First-principles data

Q: What does ωB97X give for BeHgZnS3 (Imm2) ((100)-plane biaxial strain: +0.75%)?
A: The calculated smallest valence-to-conduction band gap at the same k-point is 7.091 eV.

Q: What does r²SCAN+rVV10 give for Pnma GeSe(100) on P6_3/mmc LiO(10-10)?
A: The work per unit area to separate the interface into two free surfaces is 0.27 J/m^2, the shortest nearest-neighbour distance across the interface is 2.61 Å and the dipole-induced potential shift at the interface is 0.34 eV.

Task: estimate the DFT (PBEsol) result for TiSeS (P-4m2) (2 + 2 superlattice).
Answer: average volume per atom 19.8 Å^3/atom

Q: What does DFT (r2SCAN) give for Ca2H3Br (P-3m1)?
A: The minimum Ca–H interatomic distance is 2.26 Å, the d_NN(H–H) is 2.47 Å and the minimum Ca–Br interatomic distance is 3.12 Å.

Q: What does r²SCAN+rVV10 give for zinc-blende CuBr?
A: The mass per unit volume is 5.38 g/cc, the energy relative to competing phases is 52 meV per atom and the E_coh per atom is 3.11 eV atom⁻¹.
When it is measured, the density is 5.05 g/cm³ and the cohesive energy is 133 kcal/mol (four-coordinate structure).

Task: estimate the DFT (r2SCAN) result for SrRuPF (P4/nmm).
Answer: interband ε_2 at 0.5 eV 0.02, interband ε_2 at 0.75 eV 1.3, interband ε_2 at 1 eV 3.1, interband ε_2 at 1.25 eV 3.3, interband ε_2 at 1.5 eV 4.1 and interband ε_2 at 2 eV 13

Q: What does MEAM (force field) give for Mn14FeCo (P4/mmm)?
A: The isotropic shear modulus μ (Hill approximation) is 41.94 GPa, the Young's modulus (Voigt–Reuss–Hill average) is 114.5 GPa, the c11 is 213.6 GPa, the c12 is 85.95 GPa, the c13 is 127.2 GPa and the c33 is 171.9 GPa.

Q: What does r²SCAN+U give for Hg2Ni2OF6 (Fd-3m)?
A: The average volume per atom is 12.7 Å^3/atom.
Measurements on it find a volume of 12.51 Å³/atom (diffraction).

Task: estimate the r²SCAN+rVV10 result for Cs2Ni3S4 (P6_3/mmc) (300 K).
Answer: lattice thermal conductivity along the a axis within a single 100 nm grain 3.5 W m-1 K-1, κ_L along b in a single 100 nm grain 3.5 W m-1 K-1 and lattice contribution to the thermal conductivity along c within one grain of size 100 nm 0.58 W m-1 K-1

Task: estimate the hybrid DFT (HSE06) result for interstitial In diffusion in MgO (Fm-3m) (rock-salt, charge state +1).
Answer: ΔE_m for 3D migration 1.16 eV

Task: estimate the r²SCAN with HSE06 band edges result for a Bi monovacancy in Bi3NbO7 (P-1) (2i, frac. coords. 0.27 0.54 0.87, growth conditions minimizing the defect's E_form) (remark: By its imaginary polar vibration the perfect crystal would distort at 0 K, and these numbers are for the undistorted form).
Answer: defect formation energy of the +2 charge state for E_F at the valence band edge 1.94 eV, defect formation energy of the +1 charge state for E_F at the valence band edge 2.58 eV and defect formation energy of the -3 charge state for E_F at the valence band edge 5.65 eV

Task: estimate the HSE06 with spin-orbit coupling where it matters, at 300 K result for Cu2HgSiTe3S (Cm).
Answer: conduction-band DOS effective mass from HSE06 0.20 mₑ

Task: estimate the hybrid DFT (HSE06) result for the (101) surface of NaAlH4 (I41/a) (ending in Na over H, from the bulk band edges).
Answer: surface ionisation energy 6.43 eV

Q: What does hybrid DFT (HSE06) give for a 2D form of ordered Sn0.5Ge0.5O2?
A: The calculated E_gap is 4.64 eV.

Q: What does DFT (r2SCAN) give for BaCoIrAs2 (I-4m2) (remark: metallic, and in good metals electrons carry most of the heat)?
A: The K/G is 2.18, the longitudinal sound velocity v_L is 3.77 km s⁻¹, the speed of sound (transverse waves) is 2.01 km s⁻¹, the average speed of sound is 2.25 km s⁻¹, the θ_Debye is 242 K and the minimum lattice thermal conductivity is 0.57 W m-1 K-1.

Task: estimate the hybrid DFT (HSE06) result for ScAu2 (I4/mmm).
Answer: lattice constant a 3.529 Å and c lattice constant 8.829 Å
Experimentally, it has a = 3.508, c = 8.725 Å (MoSi2 type).

Task: estimate the hybrid DFT (HSE06) result for F on O's site next to a vacancy of O in rutile SnO2 (P42/mnm).
Answer: complex binding energy (positive = bound) for Fermi energy at the valence band edge -0.55 eV, complex binding energy (positive = bound) for Fermi energy at mid-gap -0.55 eV, complex binding energy (positive = bound) for Fermi energy at the conduction band edge 0.36 eV and complex binding energy (positive = bound) for neutral pair from neutral constituents 0.36 eV

Task: estimate the r²SCAN+rVV10 result for Na3CdIn3Br8 (R-3m).
Answer: mean net atomic charge of Na from Bader analysis 0.87 e, mean net atomic charge of Cd from Bader analysis 1.09 e, mean net atomic charge of In from Bader analysis 0.73 e and mean net atomic charge of Br from Bader analysis -0.74 e

Q: What does DFT (PBEsol) give for a (100)-oriented Mg2B surface (C2/m) (10.8 Å slab)?
A: The workfunction is 3.54 eV.

Q: What does hybrid DFT (HSE06) give for NaGdOSe (I-4m2)?
A: The calculated minimum direct band gap is 2.89 eV.

Task: estimate the DFT (r2SCAN) result for Au2PtIn (P4/mmm).
Answer: d_NN(Au–Au) 2.89 Å and minimum Pt–In interatomic distance 2.89 Å

Task: estimate the DFT (r2SCAN) result for FeRu (P4/mmm).
Answer: electric field gradient V_zz at Fe -0.18 ×10²¹ V/m², EFG asymmetry parameter η at the Fe site 0.00, electric field gradient V_zz at Ru 3.36 ×10²¹ V/m², EFG asymmetry parameter η at the Ru site 0.00, magnitude of C_Q(Ru) 37.3 MHz and highest ν_NQR(Ru) 11.2 MHz

Task: estimate the r²SCAN with HSE06 band edges result for a Ti interstitial in SrTiN2 (P4/nmm) (remark: further charges may be stable).
Answer: (4+/3+) defect level above the top of the valence band 1.85 eV, (4+/3+) defect level below the bottom of the conduction band 0.11 eV, (3+/2+) defect level above the top of the valence band 1.89 eV, (3+/2+) defect level below the bottom of the conduction band 0.06 eV, (2+/1+) defect level above the top of the valence band 1.93 eV and (2+/1+) defect level below the bottom of the conduction band 0.03 eV

Q: What does DFT (r2SCAN) give for Mg3Fe13V8O32 (C2/m)?
A: The mass per unit volume is 4.89 g/cc, the energy relative to competing phases is -12 meV per atom and the E_coh per atom is 5.63 eV atom⁻¹.